Calculated properties

When SiP (R-3m) (+1% biaxial strain in the (0001) plane) is calculated with DFT-LDA, the calculated Eg^dir is 1.617 eV. Experiment gives unstrained SiP (Cmc21) a band gap of 1.71 eV. When gamma-GaSe (+1.5% [11-20] uniaxial strain) is calculated with TASK, the calculated Eg^dir is 2.166 eV. When unstrained GaSe (R3m) is measured, the band gap is 2.0 eV. When Sr2CN2H2 (P-3m1) is calculated with rev-vdW-DF2, the calculated Eg^dir is 3.555 eV. We ran DFT-LDA on NaGaO2 (I-42d) (-1% (100) biaxial strain) and found that its calculated Eg^dir is 2.847 eV. We ran r²SCAN50+SOC on BaAsPN4 (Cc) and found that its calculated Eg^dir is 7.082 eV. We ran r²SCAN+D3(BJ) on Zr3STe3Se2 (P1) (remark: doubtful: the gap is so narrow that the bands may be crossed or inverted) and found that its calculated Eg^dir is 0.818 eV. When SrIn2SnO6 (R3) is calculated with HSE06 hybrid DFT, the calculated Eg^dir is 3.128 eV. When Pb2ZnMoO6 (I4/m) is calculated with r2SCAN meta-GGA, the calculated Eg^dir is 2.405 eV.